Calculated properties

a learned potential, harmonic, at constant volume, on a structure that the potential relaxed and DFT didn't predicts that Mo7O43P12 (space group P1, triclinic) has a harmonic phonon heat capacity at 298 K calculated with a machine-learned potential of 973 J/(mol K). a learned potential, quasi-harmonic to first order, at constant pressure, on a structure that the potential relaxed and DFT didn't predicts that MoZn9 (space group P-3m1, trigonal) has a MLIP-predicted specific heat at constant pressure at room temperature of 248 J/(mol K). PBEsol, harmonic predicts that KLuHgF6 (space group P-6) has an ω_upper/ω_lower for the first phonon band gap (PBEsol, 1 if none) of 1, a phonon zero-point energy (ZPE) with the PBEsol functional of 40.6 meV atom⁻¹ and a vibrational entropy at 298 K (PBEsol) of 260.1 J/(mol K). PBEsol, quasi-harmonic to first order, at constant pressure gives Ti2CH (space group R-3m, rhombohedral) a PBEsol specific heat at constant pressure at room temperature of 60.4 J/(mol K). PBEsol predicts that Ca3PbTe4 (space group Pm-3m, cubic) has an average linear thermal expansion coefficient at room temperature of 17.11 ×10⁻⁶ K⁻¹, a Grüneisen parameter at room temperature of 1.670, an isobaric heat capacity C_p at room temperature of 199.44 J/(mol K), an absolute entropy at 298.15 K of 356.16 J/(mol K) and a Δn (n_e − n_o) of 0.000. r2SCAN, harmonic, at constant volume predicts that AuCu3-type In3Sc has a r²SCAN-calculated harmonic lattice heat capacity C_v at 298 K of 97.2 J/(mol K). PET-OMAD-S (machine-learned potential) predicts that Ag2InTi (space group Fm-3m, cubic) has a lowest zone-center optical phonon frequency (negative if imaginary) of 111.3 cm^-1, an average linear thermal expansion coefficient at room temperature of 16.83 ×10⁻⁶ K⁻¹, a Grüneisen parameter at room temperature of 2.397, an isobaric heat capacity C_p at room temperature of 99.92 J/(mol K) and an absolute entropy at 298.15 K of 165.96 J/(mol K). PET-OMAD-S (machine-learned potential) gives rock-salt ClRb an average linear thermal expansion coefficient at room temperature of 37.46 ×10⁻⁶ K⁻¹, a Grüneisen parameter at room temperature of 1.566, an isobaric heat capacity C_p at room temperature of 51.62 J/(mol K) and an absolute entropy at 298.15 K of 95.88 J/(mol K). In experiments on it, the linear thermal expansion coefficient is 36 10⁻⁶/K (300 K), the Grüneisen parameter is 1.57 (NaCl structure, 298 K, thermodynamic), the heat capacity is 52.41 J/(mol K) (298 K) and the standard entropy is 95.9 J/(mol K) (298.15 K, evaluated compilation). a learned potential, quasi-harmonic to first order, at constant pressure, on a structure that the potential relaxed and DFT didn't predicts that BiLi2Rh (space group F-43m, cubic) has a MLIP-predicted specific heat at constant pressure at room temperature of 92.0 J/(mol K). r2SCAN, quasi-harmonic to first order, at constant pressure, with the electrons' part, if any predicts that BrRhTe (space group Pnma, orthorhombic) has a heat capacity at constant pressure at room temperature (r2SCAN) of 73.2 J/(mol K). PBEsol predicts that delafossite CuO2Y (space group R-3m, rhombohedral) has a lowest zone-center optical phonon frequency (negative if imaginary) of 123.6 cm^-1, a Grüneisen parameter at room temperature of 0.214, an isobaric heat capacity C_p at room temperature of 81.20 J/(mol K) and an absolute entropy at 298.15 K of 98.72 J/(mol K). PBEsol predicts that rock-salt KCl (space group Fm-3m) (at 4 GPa) has an isobaric heat capacity C_p at room temperature of 48.64 J/(mol K) and an absolute entropy at 298.15 K of 72.68 J/(mol K). In experiments on KCl (Fm-3m) at ambient pressure, the heat capacity is 51.3 J/(mol K) (298.15 K, evaluated compilation) and the standard entropy is 82.59 J/(mol K) (298.15 K). a learned potential, harmonic, on a structure that the potential relaxed and DFT didn't gives CsNb2O6H (space group Cc) an upper-to-lower edge frequency ratio of the lowest phonon band gap (machine-learning potential, 1 if no gap) of 1.14, a ZPE (MLIP) of 88.8 meV atom⁻¹ and a vibrational entropy at 298 K from a machine-learning potential of 218 J/(mol K). PET-OMAD-S (machine-learned potential) gives L21 GaHfNi2 a lowest zone-center optical phonon frequency (negative if imaginary) of 118.5 cm^-1, an average linear thermal expansion coefficient at room temperature of 14.09 ×10⁻⁶ K⁻¹, a Grüneisen parameter at room temperature of 2.333, an isobaric heat capacity C_p at room temperature of 98.48 J/(mol K) and an absolute entropy at 298.15 K of 150.24 J/(mol K). PET-MAD, harmonic (on a structure that the potential relaxed and DFT didn't) predicts that LiPtH2 (space group R-3m) has an upper-to-lower edge frequency ratio of the lowest phonon band gap (machine-learning potential, 1 if no gap) of 1.14, a ZPE (MLIP) of 140.6 meV atom⁻¹, a vibrational entropy at 298 K from a machine-learning potential of 66.4 J/(mol K) and a harmonic phonon heat capacity at 298 K calculated with a machine-learned potential of 52.8 J/(mol K). r2SCAN, harmonic gives KRh2P2 (space group I4/mmm) a ratio of the frequencies just above and just below the lowest phonon gap in r2SCAN (1 for a gapless spectrum) of 1.32, a r2SCAN zero-point vibrational energy of 39.9 meV atom⁻¹ and a phonon entropy at 298 K calculated with r2SCAN of 146.0 J/(mol K).